Computed values

Crystal  Symmetry  Method  Largest share of its atoms other than O and H that dissolve or leave as gas at pH 7 from −0.7 to 0.7 V [%]  Volume of the solids with oxygen that it turns into where it is least stable at pH 7 from −0.7 to 0.7 V, over its own  Largest driving force to decompose in water at pH 7 from −0.7 to 0.7 V [eV per atom]
BiIrSe  Pca21, #29  a Pourbaix diagram (r²SCAN+rVV10, with tabulated energies of ions and oxides)  33  0.0  0.40